{"compound": "Ga2Te5", "space_group": "I4/m", "method": "PET-OMAD-S (machine-learned potential)", "direction-averaged CLTE at 300 K [ppm/K]": 14.42, "basal-plane linear expansion coefficient α⊥ at 300 K [ppm/K]": 23.29, "CTE ∥ c at 300 K [ppm/K]": -3.324, "thermodynamic Grüneisen parameter γth at 300 K": 0.725, "Cp at 300 K [J/(mol K)]": 170.87, "standard entropy at 298.15 K [J/(mol K)]": 304.64}
{"compound": "VSn(001) surface", "space_group": "I4/mmm, tetragonal", "system": "14.8-Å-thick slab", "method": "PBEsol+DMFT", "Sommerfeld constant [mJ/(mol K²)]": 3.964}
{"compound": "Nb₆Fe₇", "space_group": "R-3m, rhombohedral", "method": "PBEsol+DMFT", "Sommerfeld constant [mJ/(mol K²)]": 89.22}
{"compound": "MgGeO₃", "space_group": "C2/m, monoclinic", "method": "r2SCAN", "lowest ω_opt(Γ) (< 0 if imaginary) [cm-1]": 118.0, "direction-averaged CLTE at 300 K [ppm/K]": 6.867, "thermodynamic Grüneisen parameter γth at 300 K": 0.986, "Cp at 300 K [J/(mol K)]": 89.05, "standard entropy at 298.15 K [J/(mol K)]": 78.00, "experiment": "MgGeO3 (R-3): linear thermal expansion coefficient 7.77 10⁻⁶/K (333 K, X-ray powder diffraction); MgGeO3 (phase not stated): standard entropy 70.5 J/(mol K) (298 K)"}